[r2SCAN+rVV10] Ge6SnSe8 in R-3: cell length a = 9.191 Å, c lattice constant = 15.91 Å, ρ = 5.076 g/cm^3, mean nearest-neighbour distance = 2.538 Å
[HSE06+D3] BNH5Cl in Cmc21, orthorhombic: cell length a = 6.640 Å, lattice constant b = 5.936 Å, c lattice constant = 8.134 Å, ρ = 1.353 g/cm^3, mean nearest-neighbour distance = 1.198 Å [experimental value: a = 6.703, b = 5.923, c = 8.292 Å (150 K, diffraction, on the paper's own axes)]